Calculated properties

crystal & space group & system & theory & driving force to decompose in water at pH 7 and 1.23 V [eV per atom] & share of its atoms other than O and H that dissolve or leave as gas at pH 7 and 1.23 V [%] & volume of the solids with oxygen that it turns into at pH 7 and 1.23 V, over its own \\
\hline
Sr2Nd4Y2Bi4O6Te & I4mm & pH: 7 & a Pourbaix diagram (r2SCAN, with tabulated energies of ions and oxides) & 2.21 & 62 & 0.4 \\
CaY$_{2}$Be$_{2}$P$_{4}$ON$_{10}$ & Cmm2 & pH: 7 & a Pourbaix diagram (r2SCAN, with tabulated energies of ions and oxides) & 2.93 & 63 & 1.7 \\